Simulation summary

Within GGA-PBE, the (101) facet of orthorhombic ThNi (space group Pnma) (no spin) is found to have a work function of 2.66 eV.

BeSO4 (space group I-4) was studied in GGA-PBEsol, where its bulk modulus equals 32 GPa.

Within GGA-PBEsol, cubic lithium alanate (space group P-43m) (+0.75% biaxial strain in the (110) plane) is found to have a static permittivity of 12.3.

NaN3 (space group R-3m) was studied in DFT-LDA, where its energy of formation equals -0.47 eV per atom. When it is measured, the formation enthalpy is 21.71 kJ/mol (298 K).

Within GGA-PBE, orthorhombic Hf2PdSi (space group Amm2) is found to have a net moment of 0.00 μB per atom.

tetragonal ordered In0.25Al0.75P (space group P-4m2) was studied in GGA-PBEsol, where its density equals 3.073 g/cm³, its mean distance to the nearest neighbour equals 2.393 Å, its lattice constant a equals 3.938 Å, its lattice constant c equals 11.14 Å and its mean distance from the Al site to its 4 nearest neighbours equals 2.379 Å.

Within WC, rock-salt scandium(III) nitride (+1.6% uniaxial strain along [110]) is found to have a computed band gap of 0.00 eV. Experiment gives unstrained ScN (Fm-3m) a band gap of 0.9 eV.

Within r2SCANh, tetragonal NaAlS2 (space group I4/mcm) is found to have an energy of formation of -1.40 eV per atom.

Within GGA-PBE, the (110) surface of L10 PtZn (space group P4/mmm) (12.2 Å film) is found to have a surface energy of 1.51 J/m².

trigonal Al2GeS4 (space group P-3m1) was studied in HSE, where its computed least direct gap equals 2.64 eV.

WIr2Cu (space group P4/mmm) was studied in PET-MAD-S 1.6 (machine-learned potential), where its shear modulus (Hill average) equals 116.6 GPa, its Young's modulus (Hill average) equals 301.3 GPa, its elastic constant C11 equals 417.0 GPa, its elastic constant C12 equals 83.86 GPa, its elastic constant C13 equals 211.8 GPa and its elastic constant C33 equals 338.5 GPa.

orthorhombic Ba3SnS (space group Pnma) (temperature: 300) was studied in Boltzmann equation in r2SCAN+rVV10, where its mean lattice thermal conductivity at 300 K by the Boltzmann equation in r2SCAN equals 0.86 W/(m K), its lattice thermal conductivity in its worst direction at 300 K by the Boltzmann equation in r2SCAN equals 0.78 W/(m K) and its ratio of the best direction's lattice thermal conductivity to the worst's at 300 K by the Boltzmann equation in r2SCAN equals 1.25.

Within GGA-PBEsol, orthorhombic Rh2CuAl (space group Pmm2) is found to have a volume of 13.1 Å³ per atom.

Within r²SCAN, monoclinic Cs2SrP2O7 (space group C2/c) is found to have a volume of 17.4 Å³ per atom. Measurements on it find a volume of 17.33 Å³/atom (diffraction).

Within GGA-PBE, trigonal AlBNAs (space group P3m1) is found to have a density of 4.177 g/cm³, a mean distance to the nearest neighbour of 1.803 Å, a lattice constant a of 3.266 Å, a lattice constant c of 5.454 Å and a mean distance from As to its 3 nearest neighbours of 2.065 Å.

Within r2SCAN+rVV10, orthorhombic BaZrPt2 (space group Pmmn) is found to have a net moment of 0.00 μB per atom.

orthorhombic K2ZrS3 (space group Cmc21) (gap: HSE06, wavelength: 589, thickness: 500) was studied in an independent-particle absorption spectrum (r2SCAN+rVV10, shifted to HSE06's gap), where its computed height of the onset of absorption above the band gap equals 0.05 eV, its spread of the onset of absorption between polarisations equals 1.02 eV, its absorption coefficient at 589 nm equals 0.00 per μm, its limiting solar efficiency of a film 500 nm thick equals 7.5 %, its refractive index at 589 nm equals 2.23 and its birefringence at 589 nm equals 0.230.

Within r²SCAN, monoclinic NaSbP2S6 (space group P21) is found to have a density of 2.79 g/cm³, an energy above competing phases of 5 meV/atom and a cohesive energy of 3.33 eV/atom.

Within GGA-PBEsol, Li3Pd4Pb (space group P4/mmm) is found to have a density of 9.43 g/cm³ and a states at Fermi level of 0.28 per eV per atom.

2H-plumbous iodide (space group P-3m1) was studied in r2SCAN+rVV10, where its net moment equals 0.00 μB per atom.

Mg2Zn3Se5 (space group R3m) was studied in PBE, with polar phonons by Feynman's polaron, where its mass of the electrons' large polaron equals 0.135 mₑ and its mass of the holes' large polaron equals 1.979 mₑ.

Na3TaTe4 (space group I-43m) (compare: mixture) was studied in DFT-LDA, where its volume in LDA equals 29.27 Å³ per atom and its formation energy in LDA equals -0.555 eV per atom.

Within GGA-PBEsol, orthorhombic Mg3Hg2Sn (space group Pmma) is found to have a computed band gap of 0.00 eV.

hexagonal Zr5Pb3S (space group P63/mcm) was studied in r²SCAN, where its volume equals 21.8 Å³ per atom.